Simulation summary

[PBEsol] tetragonal Ge1 La1 Ti1 (100) in P4/nmm, 10.3 Å thin film: average nearest-neighbour interatomic distance = 2.765 angstrom, slab thickness between the outermost nuclei = 8.427 angstrom, minimum distance between any two atoms = 2.566 angstrom
[r2SCAN+rVV10] Tl(10-11)/monoclinic ZrO2(11-1) (remark: this method failed a lab check: work of separation): W_sep = 0.532 J m-2
[r2SCAN] trigonal Al2 Ge2 Tb1 in P-3m1: modulus of rigidity (G) = 41 GPa, Young's modulus (Y) = 104 GPa
[r2SCAN] AgGaSn3 in C2/m: color coordinate L* = 87, colour parameter a* = 0.00, CIE 1976 b* coordinate = -2, chroma in the CIE L*a*b* colour space = 2
[r2SCAN] trigonal Al1 Co3 Hf2 in P-3m1: largest atom-resolved magnetic moment = 1.11 Bohr magnetons, J_s = 0.27 T, absolute spin polarisation at the Fermi level = 100 %, energy by which FM order is favored over the best competing order = 47 meV per magnetic atom
[PET-OMAD-S (machine-learned potential)] hexagonal Ir2 Si3 Ti3 in P-62m: average volume per atom = 14.9 A^3/atom
[r2SCAN] CaIr2Ge2 in P4/nmm: ΔE_f = -0.69 eV/atom
[r2SCAN] BaP2 in P21/c: mass density = 4.06 g/cm³, energy above the convex hull of competing phases = -5 meV per atom, cohesive energy E_c = 3.94 eV/atom
[r2SCAN+rVV10] monoclinic Bi1 La1 S3 in P2_1/m: bulk modulus B_0 = 65 GPa
[PBEsol+D3(BJ)-ATM] tetradymite-type Sb2SeTe2 in R-3m, external pressure of 4 GPa: average volume per atom = 26.5 A^3/atom [measured: Sb2SeTe2 (R-3m) at ambient pressure: volume = 30.32 Å³/atom (302 K, diffraction)]
[SevenNet-l3i5 (machine-learned potential)] tetragonal K5 P1 S1 in P4/mmm: average volume per atom = 32.8 A^3/atom
[r2SCAN] trigonal Co4 Fe3 Ge2 (10-10) in P-3m1, terminated by FeCoGe over FeCo2: surface energy per unit area = 2.15 J m-2
[rev-vdW-DF2] MnPt5 in Cmmm: magnetic moment per atom = 0.77 μ_B/atom
[r2SCAN] hexagonal Al1 C2 Cr4 Si1 in P-6m2: average Bader charge of Cr = 0.79 e, average Bader charge of Al = 0.32 e, average Bader charge of Si = -0.47 e, average Bader charge of C = -1.50 e
[r2SCAN+U] orthorhombic Ni1 O4 Pt1 in Cmmm, for T = 300 K: 3rd-order/2nd-order force ratio in percent for thermal displacements with classical statistics = 13, percentage contribution of four-phonon processes to the scattering of heat-carrying phonons = 5, percentage contribution of tunneling to thermal conductivity = 0.00
[r2SCAN] tetragonal Cu2 Pt5 Ta1 in I4/mmm: bulk modulus B_0 = 240 GPa
[HISS] Ba3EuTi4O10 in I4/mmm: magnetic moment per atom = 0.39 μ_B/atom
[r2SCAN+rVV10] amorphous Ge14S47Se23Te16 (remark: a learned potential made the glass): ε(0) = 10.6
[vdW-DF3-opt1] tetragonal Al1 Au1 Ta2 in I4/mmm: near-Fermi-level density of states (DOS, window half-width ≈ 0.2 eV) = 0.585 states/eV per atom, Fermi velocity averaged over the Fermi surface = 4.603 10⁵ m/s
[TASK] tetragonal C8H32N4O16P4 in I-4, external pressure of 2 GPa (remark: doubtful): hole effective mass m_h* harmonically averaged over directions = 7.965 m_e
[r2SCAN] orthorhombic Ag1 S1 Sc1 Se2 Sr1 in Cmcm: valence-band separation E_v1 − E_v2 = 0.09 eV
[r2SCAN] LuB6O9(OH)3 in R3c: boron 2p occupation number per atom = 1.1, occupied B 2p band centre relative to the VBM = -5.01 eV, oxygen 2p occupation number per atom = 4.9, occupied O 2p band centre relative to the VBM = -3.02 eV
[r2SCAN] tetragonal Ca1 P2 Si1 in P4_12_12, for T = 300 K: a-axis phonon thermal conductivity κ_ph = 2.0 W/m-K, κ_L along b = 2.0 W/m-K, phonon thermal conductivity parallel to c = 1.9 W/m-K
[PBEsol] cubic Au3 Cr1 in Pm-3m: average volume per atom = 16.5 A^3/atom